BiSn₂In (No. 122); HSE06 hybrid DFT; calculated band gap: 0.0 eV
BaCo2N2, (101) film, about 8 Å thick (on the ordered crystal's own axes), with Cu for the outermost Co; HSE06 hybrid DFT (remark: doubtful); calculated band gap: 1.4 eV
CaNa₂Br₄ (No. 139); HSE06 hybrid DFT; calculated band gap: 4.3 eV
MgTe (F-43m); HSE06 hybrid DFT; calculated band gap: 3.3 eV [measured: band gap 3.6 eV]
RuHf₂ (No. 123); HISS; calculated band gap: 0.0 eV
Pb₄PoS₃ (No. 38); HSE06 hybrid DFT; calculated band gap: 0.7 eV
Np₃UK₄S₈ (No. 166); HSE06 hybrid DFT; calculated band gap: 0.5 eV
ScNa₂CsP₂O₈ (No. 164); r2SCAN meta-GGA; calculated band gap: 4.8 eV
TiSiC₂ (No. 160); r2SCANh; calculated band gap: 2.1 eV
CdGeN2 (I-42d); r2SCAN+rVV10; calculated band gap: 1.2 eV
RuNb₃ (No. 63), +2% biaxial strain parallel to (001); DFT (PBEsol); calculated band gap: 0.0 eV
ScSr₂PO₆ (No. 225); WC; calculated band gap: 3.8 eV
IrSi (P21/c); HSE06 hybrid DFT; calculated band gap: 0.0 eV
ThCaLi₂Te₄ (No. 10); HSE06 hybrid DFT; calculated band gap: 1.5 eV
Tl2NpF6 (Cmcm); r2SCAN meta-GGA; calculated band gap: 1.6 eV
Mg₃LaAs₃ (No. 194); GW (G0W0 from r2SCAN); calculated band gap: 1.5 eV
Cs8AuCl3 (C2/m); r2SCAN+rVV10; calculated band gap: 0.0 eV
Sm₂PmK₃O₆ (No. 12); HSE06 hybrid DFT (remark: 4f levels left out); calculated band gap: 5.3 eV
CoVO4 (C2/m), (001) surface, 11.8 Å film; HSE06 hybrid DFT; calculated band gap: 2.6 eV
AlInAuCa (No. 36); r2SCAN meta-GGA; calculated band gap: 0.0 eV
UInRbCl₆ (No. 163); HSE06 hybrid DFT; calculated band gap: 3.0 eV
SnLi₂KF₈ (No. 2); HSE06 hybrid DFT; calculated band gap: 4.3 eV
GaPd₅Pt₆ (001) (No. 71), 17.5 Å thin film; DFT-LDA; calculated band gap: 0.0 eV
SbF5 (I4/m); HSE06 hybrid DFT; calculated band gap: 6.2 eV